First-principles data

Within r2SCAN+rVV10, NaBaCl3 (Cmcm) is found to have an average volume per atom of 26.7 Å³ per atom.

Within LDA, AlH3 (R-3c) is found to have an average volume per atom of 7.7 Å³ per atom. When AlH3 (Pnnm) is measured, the volume is 9.52 Å³/atom (293 K, diffraction).

Re2IrGa (P-3m1) (spin-unpolarized) was studied in r2SCAN, where its average volume per atom equals 14.7 Å³ per atom.

Within PET-OMAD-S (machine-learned potential), SnSi3 (Fmm2) is found to have an average volume per atom of 24.5 Å³ per atom.

Within AM05, fluorite-type PtAl2 (Fm-3m) (at 1.5 GPa) is found to have an average volume per atom of 17.0 Å³ per atom. When PtAl2 (Fm-3m) at ambient pressure is measured, the volume is 17.20 Å³/atom (diffraction).

half-Heusler ScPdSb was studied in LDA, where its average volume per atom equals 20.1 Å³ per atom.

SbAs7 (R3) was studied in r2SCAN+rVV10, where its average volume per atom equals 24.7 Å³ per atom.

rock-salt LiCl (Fm-3m) (at 2.5 GPa) was studied in PET-OMAD-S (machine-learned potential), where its average volume per atom equals 15.3 Å³ per atom. Experiment gives LiCl (Fm-3m) at ambient pressure a volume of 17.00 Å³/atom (diffraction).

Within r2SCAN, Li2InPS4 (I-42m) is found to have an average volume per atom of 21.3 Å³ per atom.

V3Fe3C (Fd-3m) was studied in r2SCAN, where its average volume per atom equals 11.4 Å³ per atom.

Within r2SCAN, Ir2ZnB2 (I4/mmm) is found to have an average volume per atom of 11.1 Å³ per atom. Experimentally, it has a volume of 11.08 Å³/atom (diffraction).

La2Ru2Cl (P-6m2) was studied in r2SCAN+rVV10, where its average volume per atom equals 26.1 Å³ per atom.

Ti2TaB4 (Imm2) was studied in r2SCAN, where its average volume per atom equals 9.9 Å³ per atom.

Ba3Gd2Y2O9 (R3) was studied in r2SCAN, where its average volume per atom equals 17.3 Å³ per atom.

HgSiO3 (Pnma) was studied in r2SCAN, where its average volume per atom equals 15.3 Å³ per atom.

sinoite (disilicon dinitride oxide) was studied in LDA, where its average volume per atom equals 11.7 Å³ per atom. Experiment gives it a volume of 11.82 Å³/atom (diffraction).

Within LDA, trititanium aluminide (P63/mmc) (P = 4.5 GPa) is found to have an average volume per atom of 15.1 Å³ per atom. Experimentally, Ti3Al (P63/mmc) at ambient pressure has a volume of 16.72 Å³/atom (300 K, diffraction).

Within r2SCAN, ordered Al0.5Ga0.5Sb (P-4m2) is found to have an average volume per atom of 29.2 Å³ per atom.

Within r2SCAN, TmMn4Ge2 (R-3m) is found to have an average volume per atom of 16.5 Å³ per atom.

Cs5Cu4O9 (Immm) was studied in r2SCAN, where its average volume per atom equals 22.7 Å³ per atom.

Pt2Al3 (P-3m1) (+3% biaxial strain in the (0001) plane) was studied in PW91, where its average volume per atom equals 17.0 Å³ per atom.

Rh3Ni (P-6m2) was studied in LDA, where its average volume per atom equals 12.6 Å³ per atom.

ZrWC2 (P-6m2) was studied in PW91, where its average volume per atom equals 11.5 Å³ per atom.

calcium superoxide (I4/mcm) was studied in r2SCAN, where its average volume per atom equals 12.9 Å³ per atom.